r²SCAN+rVV10 shifted to the HSE06 gap run on K2TcCl6 (Fm-3m) finished: static refractive index n(0) = 1.90, ε∞ = 3.60, n(589 nm) = 1.97, Abbe no. = 16, threshold energy for direct absorption of 1 per micrometer = 3.47 eV, calculated optical absorption onset relative to Eg = 0.44 eV
r²SCAN shifted to the HSE06 gap+SOC run on Ba3Pb2(BO3)3Br (C2221) finished: static refractive index n(0) = 1.94, ε∞ = 3.77, n(589 nm) = 2.00, long-wavelength birefringence = 0.013, birefringence at a wavelength of 589 nm = 0.018, Abbe no. = 24
r²SCAN+U shifted to the HSE06 gap run on Ba(VO)2(HSeO3)2(SeO3)2 (P21/c) finished: static refractive index n(0) = 1.88, ε∞ = 3.54, n(589 nm) = 1.92, long-wavelength birefringence = 0.052, birefringence at a wavelength of 589 nm = 0.055, Abbe no. = 37
r²SCAN+rVV10 shifted to the HSE06 gap run on C7H4CoO2S (C2/c) finished: static refractive index n(0) = 1.90, ε∞ = 3.62, n(589 nm) = 1.98, long-wavelength birefringence = 0.188, birefringence at a wavelength of 589 nm = 0.166, Abbe no. = 14
r²SCAN+rVV10 shifted to the HSE06 gap run on RbSb2Se4 (P-1) finished: static refractive index n(0) = 3.10, ε∞ = 9.62, n(589 nm) = 4.02, long-wavelength birefringence = 0.483, birefringence at a wavelength of 589 nm = 0.999, threshold energy for direct absorption of 1 per micrometer = 1.99 eV
r²SCAN shifted to the HSE06 gap run on NaPa2WO8 (Cmmm) finished: static refractive index n(0) = 2.32, ε∞ = 5.36, n(589 nm) = 2.95, long-wavelength birefringence = 0.331, birefringence at a wavelength of 589 nm = 1.380, threshold energy for direct absorption of 1 per micrometer = 1.37 eV
r²SCAN shifted to the HSE06 gap run on CaSnN2 (Pna2_1) finished: static refractive index n(0) = 2.28, ε∞ = 5.18, n(589 nm) = 2.42, long-wavelength birefringence = 0.037, birefringence at a wavelength of 589 nm = 0.052, threshold energy for direct absorption of 1 per micrometer = 2.53 eV
r²SCAN shifted to the HSE06 gap run on AgScO2 (P6_3/mmc) finished: static refractive index n(0) = 2.19, ε∞ = 4.81, n(589 nm) = 2.28, long-wavelength birefringence = 0.091, birefringence at a wavelength of 589 nm = 0.115, Abbe no. = 20
r²SCAN+rVV10 shifted to the HSE06 gap run on Li4TmY3Te8 (R-3m) finished: static refractive index n(0) = 2.75, ε∞ = 7.55, n(589 nm) = 3.12, long-wavelength birefringence = 0.122, birefringence at a wavelength of 589 nm = 0.242, threshold energy for direct absorption of 1 per micrometer = 2.80 eV
r²SCAN shifted to the HSE06 gap run on KMg4(PO4)3 (Pnnm) finished: static refractive index n(0) = 1.56, ε∞ = 2.44, n(589 nm) = 1.57, long-wavelength birefringence = 0.005, birefringence at a wavelength of 589 nm = 0.005, Abbe no. = 86
r²SCAN shifted to the HSE06 gap run on Sc2Se3 (C2/c) finished: static refractive index n(0) = 2.90, ε∞ = 8.38, n(589 nm) = 3.49, long-wavelength birefringence = 0.064, birefringence at a wavelength of 589 nm = 0.146, threshold energy for direct absorption of 1 per micrometer = 2.03 eV
r²SCAN+rVV10 shifted to the HSE06 gap run on CsLaIn2Cl6 (R3) finished: static refractive index n(0) = 1.86, ε∞ = 3.45, n(589 nm) = 1.91, long-wavelength birefringence = 0.009, birefringence at a wavelength of 589 nm = 0.010, Abbe no. = 21
r²SCAN shifted to the HSE06 gap+SOC run on Sr5PoSe4 (I4/m) finished: static refractive index n(0) = 2.25, ε∞ = 5.06, n(589 nm) = 2.40, long-wavelength birefringence = 0.000, birefringence at a wavelength of 589 nm = 0.001, threshold energy for direct absorption of 1 per micrometer = 2.72 eV
r²SCAN+rVV10 shifted to the HSE06 gap run on RbBr2F (P4/mmm) finished: static refractive index n(0) = 1.86, ε∞ = 3.45, n(589 nm) = 1.94, long-wavelength birefringence = 0.805, birefringence at a wavelength of 589 nm = 0.974, threshold energy for direct absorption of 1 per micrometer = 4.02 eV
r²SCAN shifted to the HSE06 gap run on Pb(SH)2 (Pm) finished: static refractive index n(0) = 2.46, ε∞ = 6.06, n(589 nm) = 2.84, long-wavelength birefringence = 0.222, birefringence at a wavelength of 589 nm = 0.544, threshold energy for direct absorption of 1 per micrometer = 2.16 eV
r²SCAN shifted to the HSE06 gap run on RbAgO (I4/mmm) finished: static refractive index n(0) = 1.90, ε∞ = 3.62, n(589 nm) = 1.98, long-wavelength birefringence = 0.148, birefringence at a wavelength of 589 nm = 0.184, Abbe no. = 14
r²SCAN+rVV10 shifted to the HSE06 gap run on K11Cd2Sb5 (P-1) finished: static refractive index n(0) = 2.63, ε∞ = 6.92, n(589 nm) = 3.26, long-wavelength birefringence = 0.262, birefringence at a wavelength of 589 nm = 0.402, threshold energy for direct absorption of 1 per micrometer = 1.34 eV
r²SCAN shifted to the HSE06 gap run on Pt2As2O7 (Fd-3m) finished: static refractive index n(0) = 2.94, ε∞ = 8.63, n(589 nm) = 3.27, threshold energy for direct absorption of 1 per micrometer = 2.28 eV, calculated optical absorption onset relative to Eg = 0.18 eV, threshold energy for direct absorption of 10 per micrometer = 2.44 eV
r²SCAN shifted to the HSE06 gap run on InGa2N3 (Cc) finished: static refractive index n(0) = 2.38, ε∞ = 5.68, n(589 nm) = 2.65, long-wavelength birefringence = 0.017, birefringence at a wavelength of 589 nm = 0.031, threshold energy for direct absorption of 1 per micrometer = 1.95 eV [experiment: InGa2N3 (alloy, P63mc): electronic permittivity = 5.48 (film, NIR-UV spectroscopic ellipsometry)]
r²SCAN shifted to the HSE06 gap run on NaPrS2 (R-3m) finished: static refractive index n(0) = 2.24, ε∞ = 5.00, n(589 nm) = 2.36, long-wavelength birefringence = 0.123, birefringence at a wavelength of 589 nm = 0.151, Abbe no. = 13
r²SCAN+rVV10 shifted to the HSE06 gap run on orthorhombic SiAs2 (Pbam) finished: static refractive index n(0) = 3.28, ε∞ = 10.8, n(589 nm) = 3.83, long-wavelength birefringence = 0.185, birefringence at a wavelength of 589 nm = 0.197, threshold energy for direct absorption of 1 per micrometer = 1.80 eV
r²SCAN+rVV10 shifted to the HSE06 gap run on AgPbOBr (P4/nmm) finished: static refractive index n(0) = 2.16, ε∞ = 4.66, n(589 nm) = 2.16, long-wavelength birefringence = 0.030, birefringence at a wavelength of 589 nm = 0.234, threshold energy for direct absorption of 1 per micrometer = 1.22 eV
r²SCAN shifted to the HSE06 gap run on Ba4LaTiNb3O15 (P3m1) finished: static refractive index n(0) = 2.19, ε∞ = 4.78, n(589 nm) = 2.25, long-wavelength birefringence = 0.068, birefringence at a wavelength of 589 nm = 0.074, Abbe no. = 26
r²SCAN shifted to the HSE06 gap run on Ra3P6O6N8 (P-3) finished: static refractive index n(0) = 1.87, ε∞ = 3.51, n(589 nm) = 1.90, long-wavelength birefringence = 0.004, birefringence at a wavelength of 589 nm = 0.006, Abbe no. = 55
r²SCAN shifted to the HSE06 gap run on K2NaNpF6 (P2_1/c) finished: static refractive index n(0) = 1.46, ε∞ = 2.15, n(589 nm) = 1.48, long-wavelength birefringence = 0.019, birefringence at a wavelength of 589 nm = 0.024, Abbe no. = 43
r²SCAN shifted to the HSE06 gap run on antifluorite Na2S finished: static refractive index n(0) = 1.82, ε∞ = 3.30, n(589 nm) = 1.89, Abbe no. = 16, threshold energy for direct absorption of 1 per micrometer = 3.54 eV, calculated optical absorption onset relative to Eg = 0.01 eV
r²SCAN+rVV10 shifted to the HSE06 gap run on KAc2Cl7 (R-3m) finished: static refractive index n(0) = 1.72, ε∞ = 2.97, n(589 nm) = 1.75, long-wavelength birefringence = 0.023, birefringence at a wavelength of 589 nm = 0.026, Abbe no. = 44
r²SCAN+rVV10 shifted to the HSE06 gap run on CsYIn2Br6 (R3) finished: static refractive index n(0) = 1.97, ε∞ = 3.87, n(589 nm) = 2.06, long-wavelength birefringence = 0.030, birefringence at a wavelength of 589 nm = 0.037, Abbe no. = 15
r²SCAN shifted to the HSE06 gap run on K3Hg2CdF9 (P-3m1) finished: static refractive index n(0) = 1.54, ε∞ = 2.37, n(589 nm) = 1.56, long-wavelength birefringence = 0.004, birefringence at a wavelength of 589 nm = 0.005, Abbe no. = 37
r²SCAN+U+rVV10 shifted to the HSE06 gap run on CoScCl6 (C2) finished: static refractive index n(0) = 2.01, ε∞ = 4.02, n(589 nm) = 2.09, long-wavelength birefringence = 0.073, birefringence at a wavelength of 589 nm = 0.089, Abbe no. = 14
r²SCAN shifted to the HSE06 gap run on RbAlSi3O8 (P-1) finished: static refractive index n(0) = 1.51, ε∞ = 2.29, n(589 nm) = 1.52, long-wavelength birefringence = 0.005, birefringence at a wavelength of 589 nm = 0.005, Abbe no. = 85 [experiment: RbAlSi3O8 (phase not stated): refractive index = 1.529 (at 589 nm, greatest principal value)]
r²SCAN shifted to the HSE06 gap run on ScCrN2 (R-3m) finished: static refractive index n(0) = 3.14, ε∞ = 9.86, n(589 nm) = 3.52, long-wavelength birefringence = 0.048, birefringence at a wavelength of 589 nm = 0.110, threshold energy for direct absorption of 1 per micrometer = 2.51 eV